DFT results

With phonons at Γ and the response to a field (r²SCAN+rVV10), we obtain for Pb2P2S6 (P21/c, no. 14) an ε_s (AMSET input) of 35.6 and an effective energy of the polar optical phonons of 19 meV.
With r²SCAN+rVV10, we obtain for glassy Ge0.16Sb0.19Te0.22Se0.43 (remark: a learned potential made the glass; this method failed its lab check; its conductivities tend to be low) an Allen-Feldman thermal conductivity at 100 K of 0.128 W/mK, an Allen-Feldman thermal conductivity at 150 K of 0.134 W/mK, an Allen-Feldman thermal conductivity at 200 K of 0.137 W/mK, an Allen-Feldman thermal conductivity at 250 K of 0.138 W/mK, an Allen-Feldman thermal conductivity at 400 K of 0.139 W/mK and an Allen-Feldman thermal conductivity at 500 K of 0.140 W/mK.
With HSE06 hybrid DFT, we obtain for Si2GeGa (Cm, no. 8) a wavenumber of the lowest-lying optical phonon at the Brillouin zone centre (negative if imaginary) of 88.40 1/cm.
Calculations on Pb3MgS4 (Pmn21) with DFT (PBEsol) yield a calculated direct band gap of 0.370 eV.
Calculations on AuSnSe (Pnma) with r²SCAN+rVV10 yield a real permittivity ε′ at 633 nm of 5.7 and an absorptive part ε_2 of the complex permittivity for 633 nm light of 22.
With r2SCAN meta-GGA, we obtain for YCuMgSe3 (P21/m, no. 11) a strongest IR peak position of 187 1/cm, a band strength A of the most intense IR absorption of 511 km/mol, an IR intensity summed over all modes of 2014 km/mol and a frequency of the highest polar LO mode of 278 1/cm.
Calculations on Ba2Pt3O8 (R-3m) with r2SCAN meta-GGA yield a phonon cut-off frequency ν_max of 654 1/cm, a maximum ω_LO(Γ) of 654 1/cm, an average phonon frequency of 347 1/cm, a Debye temperature θ_D from the average phonon frequency of 666 K, a maximum phonon gap of 27 1/cm and a zero-point vibrational energy of 64.5 meV/atom.
Calculations on FePuF6 (P-1, no. 2) with HSE06 hybrid DFT yield a largest sphere-integrated Pu moment magnitude of 3.96 Bohr magnetons and a largest sphere-integrated Fe moment magnitude of 3.88 Bohr magnetons.
Calculations on MoAl3 (C2/m) with r²SCAN+SOC (remark: The undoped crystal's own electrons and holes change the coefficient by 10 μV/K or more up to 10²⁰ per cm³ at 300 K, up to 10²¹ at 600 K and up to 10²¹ at 900 K, and the second set's often at heavier doping and lower temperature too. Those values, of which some even have their sign reversed, hang on the overlap, and on giving electrons and holes the same relaxation time. HSE06 gives these bands a gap of 0.09 eV) yield an intrinsic carrier conc. (T = 300 K) of 2.6e+19 cm^-3, an intrinsic carrier conc. (T = 600 K) of 6.8e+19 cm^-3 and an intrinsic carrier conc. (T = 900 K) of 1.4e+20 cm^-3.
With r2SCAN meta-GGA, we obtain for PtCu2Zn4 (I4/mmm) a number of 5d electrons per platinum atom in filled states of 9.3, a band center ε_5d − E_F of occupied Pt states of -4.27 eV, a number of 3d electrons per copper atom in filled states of 9.8, a band center ε_3d − E_F of occupied Cu states of -3.35 eV, a number of 3d electrons per zinc atom in filled states of 10 and a band center ε_3d − E_F of occupied Zn states of -7.86 eV.
Calculations on ZnTiN2 (I-42d, no. 122) (+1.5% biaxial strain parallel to (001)) with PET-OMat-S (machine-learned potential) yield an atomic volume of 12.4 Å³ per atom.
Calculations on Cu2MnS3 (C2/m, no. 12) with r2SCAN meta-GGA yield a resistivity–mean free path product along the worst axis of 66.8 ×10⁻¹⁶ Ω m² and a transport spin polarization of 93 %.
Calculations on ScZr2Au6 (C2/m) with r2SCAN meta-GGA yield an avg. Im ε_inter for λ from 800 to 2500 nm of 27.
With HSE06+SOC, we obtain for holes in InAsS (P21/m, no. 11) a S at carrier concentration 1e+20 cm⁻³ and T = 900 K of 36 μV/K.
Calculations on Cu5Ge (R32, no. 155) (+1.6% biaxial strain parallel to (0001)) with r2SCAN meta-GGA yield a wavenumber of the lowest-lying optical phonon at the Brillouin zone centre (negative if imaginary) of 108.6 1/cm.
With MACE-MPA-0 (machine-learned potential), we obtain for Gd3TiO (P-4m2) an atomic volume of 22.6 Å³ per atom.
Calculations on the Ca(2p) photoemission peak of Ca6MoO8 (I4/mmm, no. 139) (reference: calcium, in space group 225) with r2SCAN meta-GGA yield an initial-state contribution to the binding energy shift of -2.50 eV.
With DFT (PBEsol), we obtain for Al4GeAs2Se (I-42m, no. 121) (remark: doubtful: two programs disagree under PBEsol) an atomic volume of 23.2 Å³ per atom.
With r2SCAN meta-GGA, we obtain for CaPtAl4Ge2 (R-3m, no. 166) an electronic density of states at the Fermi level N(E_F) of 0.30 per eV per atom.
Calculations on tetragonal BaTiO3 (P4mm) with r2SCAN meta-GGA yield a V_zz(Ba) of -0.86 ×10²¹ V/m², a Ba-site field-gradient asymmetry parameter of 0.00, a modulus of the barium nuclear quadrupole coupling e²Qq/h of 4.89 MHz, a maximum barium nuclear quadrupole resonance (NQR) frequency of 2.45 MHz, a V_zz(Ti) of 1.87 ×10²¹ V/m² and a Ti-site field-gradient asymmetry parameter of 0.00. Experimentally, it has a quadrupole coupling of 2.8 MHz (for Ba, for ¹³⁷Ba, at room temperature).
Calculations on K2MgSiTe4 (I-42m, no. 121) with r²SCAN+rVV10 yield a ΔE_f of -0.88 eV per atom.
Calculations on the (001) surface of MgBeSn2As4 (I-4) (ending in half a plane of As over BeSn, from the bulk band edges) with r²SCAN+rVV10 yield a surface ionisation energy of 5.35 eV.
With HSEsol, we obtain for MgTe2O5 (Pbcn, no. 60) a calculated bandgap energy of 3.29 eV.
Calculations on KPbSnBr5 (C2/c, no. 15) with r²SCAN+rVV10 yield an E_hull of 77 meV/atom, an atomization energy per atom of 3.01 eV per atom, a crystal density of 4.31 g/cm³ and a formation enthalpy with spin-orbit coupling of -1.110 eV per atom.
Calculations on ScCu4Zn2Al (R-3m, no. 166) with r2SCAN meta-GGA yield a scandium 3d density of states at the Fermi energy per eV per scandium atom of 1.13, a copper 3d density of states at the Fermi energy per eV per copper atom of 0.081, a zinc 3d density of states at the Fermi energy per eV per zinc atom of 0.012 and an aluminum 3p density of states at the Fermi energy per eV per aluminum atom of 0.22.
Calculations on mullite-type Al5O6(BO3) with r2SCAN meta-GGA yield a κ_L along a at 300 K (BTE, r2SCAN) of 11.60 W/mK, a κ_L along b at 300 K (r2SCAN, phonon BTE) of 6.85 W/mK, a r2SCAN BTE lattice thermal conductivity along c at 300 K of 9.26 W/mK, a phonon mean-free-path at a normalised accumulated thermal conductivity of 0.5 at 300 K (Peierls–Boltzmann equation, r²SCAN) of 72.5 nm, a lattice contribution to the thermal conductivity at 300 K (directional average, single isotope per element, r2SCAN + BTE) of 9.26 W/mK and a 4-phonon to total scattering rate ratio for heat-carrying modes (phonon BTE, r2SCAN, 300 K) of 11.4 %. Experiment gives it a thermal conductivity of 4.96 W/(m K) (ceramic, 298 K, 99% dense).
Calculations on the (111) surface of GdV2Al20 (Fd-3m, no. 227) (terminated by a half layer of Gd over 3 Al) with r2SCAN meta-GGA yield a mean surface energy γ of 1.10 J m⁻² and a mean tensile surface stress τ (in-plane average) of 2.4 N/m.
Calculations on Co3(AsO4)2 (P21/c) with HSE06 hybrid DFT yield a largest sphere-integrated Co moment magnitude of 2.63 Bohr magnetons.
With r2SCAN meta-GGA, we obtain for MgTiTeO6 (P-31c, no. 163) an electronic part of the relative permittivity (ε_el) of 4.20, an ionic permittivity of 12.0, a n of 2.05, a linear birefringence of 0.368, a reflectivity below the band gap of 0.118 and an electronic polarizability α_e of 12.4 Å³ per formula unit.
With HSE06 hybrid DFT, we obtain for CaScNi2Ga2 (P-3m1, no. 164) a ΔE_f of -0.53 eV per atom.
Calculations on hexagonal BN (0001) covered by fcc Pt (111) with r²SCAN+rVV10 yield a closest atomic contact across the interface of 3.18 Å and a dipole-induced potential shift at the interface of 0.973 eV.
Calculations on La5CuIn4 (P4/mmm, no. 123) with r2SCAN meta-GGA yield a bulk modulus B of 49 GPa.